DFT results

Within GFN1-xTB (tight binding), zinc-blende AlAs (F-43m) is found to have an average volume per atom of 22 A^3/atom. In the lab, it shows a volume of 22.67 Å³/atom (diffraction).
BrCl$_3$PbSr (Pmn2$_1$) was studied in HSE06, where its theoretical energy gap equals 4.4 eV.
WPo3O9 (R-3) was studied in r2SCAN+rVV10 (remark: without LO-TO splitting), where its highest optical phonon frequency at Γ equals 891 1/cm.
Within r2SCAN, AlGa$_2$Mg$_2$ (Fdd2) is found to have a magnetic moment per atom of 0.0 Bohr magnetons per atom.
AgAl$_2$Cu (Pmm2) was studied in PBEsol, where its bulk resistivity at room temperature equals 9 uOhm cm.
BeRb$_2$S$_4$Si (C2) was studied in PBE, where its mass per unit volume equals 2.54 g/cm³, its decomposition energy ΔE$_d$ (compound minus competing phases) equals -7 meV per atom and its cohesive energy equals 3.89 eV/atom.
Within G₀W₀@r2SCAN (with r2SCAN's spin-orbit coupling added), AgFSrTe (P4/nmm) is found to have a theoretical minimum direct band gap (G0W0+SOC) of 2.44 eV and a theoretical G₀W₀+SOC gap difference E$_g$(direct) − E$_g$(fundamental) of 0.00 eV.
A neutral P interstitial in GaAl2PAs2 (P3m1) (24-atom cell) was studied in LDA (remark: doubtful: the moment doesn't fit the electron count, so bands are partly filled on this k-mesh), where its net spin magnetisation per cell equals 0.551 Bohr magnetons and its maximum local spin moment equals 0.168 Bohr magnetons.
a 4H-SiC crystal grown at 1600 °C (anion share 0.7) with Al incorporated at 10^19.85 cm⁻³ was studied in r2SCAN, where its base-10 logarithm of the hole concentration per cm³ equals 19.18, its acceptor ionisation energy equals 0.160 eV, its base-10 logarithm of the equilibrium solubility in cm⁻³ equals 20.01 and its solute supersaturation Δμ equals -0.119 eV.
Within PBE0, ordered Cd$_{0.5}$Zn$_{0.5}$S (P-4m2) is found to have a theoretical energy gap of 3.1 eV.
Within HSE06, a free-standing 2D crystal of gallium phosphide (GaP) is found to have an IP of 5.8 eV.
Within r2SCAN, LiSn (Pm-3m) is found to have an average volume per atom of 20 A^3/atom. Experiment gives LiSn (P2/m) a volume of 20.53 Å³/atom (diffraction).
D022 TiAl3 (I4/mmm) was studied in PET-OMat-S (machine-learned potential), where its average volume per atom equals 16 A^3/atom.
AgF$_6$V (R-3) was studied in r2SCAN+U, where its mass per unit volume equals 4.06 g/cm³ and its decomposition energy ΔE$_d$ (compound minus competing phases) equals -51 meV per atom.
Within SevenNet-l3i5 (machine-learned potential), delafossite CuInO2 (R-3m) is found to have a ΔE$_f$ of -1.1 eV/atom.
Within r2SCAN, α-sodium aluminate is found to have a theoretical energy gap of 5.9 eV.
Within r2SCAN+U, Fe$_3$MgMn$_2$O$_8$ (Cm) is found to have a mass per unit volume of 4.64 g/cm³ and a decomposition energy ΔE$_d$ (compound minus competing phases) of 26 meV per atom.
Within r2SCAN+rVV10, lead(IV) sulfide (PbS$_2$) (I4/mcm) is found to have a minimum optical vibrational frequency of 43 1/cm and a highest zone-centre vibrational frequency including the LO shift of 499 1/cm.
Within PBEsol, ordered Hf$_{0.5}$Zr$_{0.5}$O$_2$ (P2$_1$/c) is found to have a total energy with respect to the P21 structure of 69.17 meV per atom.
Ge$_6$HfMn$_6$ (Immm) was studied in r2SCAN, where its average volume per atom equals 14 A^3/atom.
Within PBE0@PBE, rock-salt SrTe (Fm-3m) is found to have a theoretical energy gap of 3.1 eV. Experiment gives SrTe (Fm-3m) a smallest direct gap of 3.6 eV (optical spectroscopy).
Mo$_2$Ti (I4/mmm) was studied in r2SCAN, where its bulk modulus B equals 202 GPa.
Within r2SCAN+rVV10, O$_6$Se$_2$Ti (P-3) is found to have a magnetic moment per atom of 0.0 Bohr magnetons per atom.
Within PET-MAD-S 1.6 (machine-learned potential), Cd4Hg3SeTe6 (R3m) is found to have a bulk modulus B of 39 GPa.